Computed values

Calculations on Ca3RuO6 in P21/c with DFT (r2SCAN) yield a ΔE_f of -2.41 eV atom⁻¹.

With SevenNet-l3i5 (machine-learned potential), we obtain for Ta2CuAl in I4/mmm a bulk elastic modulus of 164 GPa.

Calculations on Mg2Rh3In in Cmmm with DFT (r2SCAN) yield a 4d-projected local density of states at the Fermi level per eV per rhodium atom of 0.51, a 5s-projected local density of states at the Fermi level per eV per indium atom of 0.030 and a 5p-projected local density of states at the Fermi level per eV per indium atom of 0.26.

Calculations on La4Si2O7Se3 in I41/amd with DFT (r2SCAN) yield a bulk elastic modulus of 105 GPa.

Calculations on HoBeGe in P63/mmc with DFT (r2SCAN) (remark: 4f moments left out) yield a net magnetic moment μ of 0.00 μ_B/atom.

Calculations on GdInO3 in P63cm with DFT (r2SCAN) yield a Curie–Weiss temperature of -17 K. Experimentally, it has a Curie-Weiss temperature of -7.41 K (from a Curie–Weiss fit, on a powder).

Calculations on MgTiIr2 in P4/mmm with DFT (r2SCAN) yield a resistivity–mean free path product along the worst axis of 245 ×10⁻¹⁶ Ω m².

Calculations on electrons in the conduction band of SrLaTa2O3N3 in P1 with r2SCAN with spin–orbit coupling yield a Seebeck coefficient at 300 K and a carrier concentration of 1e+18 cm⁻³ of -491 μV/K, a Seebeck coefficient at 300 K and a carrier concentration of 1e+19 cm⁻³ of -296 μV/K, a Seebeck coefficient at 300 K and a carrier concentration of 1e+20 cm⁻³ of -127 μV/K and a Seebeck coefficient at 300 K and a carrier concentration of 1e+21 cm⁻³ of -33 μV/K.

Calculations on AgBSe2 in I-42d with DFT (r2SCAN) yield a specific heat capacity at constant volume c_V (T = 298 K) of 0.313 J/g·K.

With DFT (r2SCAN), we obtain for RbTlHg2F8 in P2/m a principal EFG component V_zz at the Rb site of -1.31 ×10²¹ V/m², a rubidium electric field gradient (EFG) asymmetry parameter of 0.91, an unsigned quadrupole coupling constant (QCC) of Rb of 4.21 MHz, a max. NQR freq. (Rb) of 2.38 MHz, a principal EFG component V_zz at the Tl site of 47.2 ×10²¹ V/m² and a thallium electric field gradient (EFG) asymmetry parameter of 0.48.

Calculations on a slab cut parallel to the (100) plane of Ag2Sn (≈7 Å thick, Sn → Zr substitution at the outermost Sn sites) with HISS yield an electron work function of 3.51 eV.

With DFT (r2SCAN), we obtain for TiVB2 in Amm2 ((3+3) SL) a density of electronic states g(E) within roughly 0.4 eV on either side of the Fermi level of 0.442 states/eV per atom.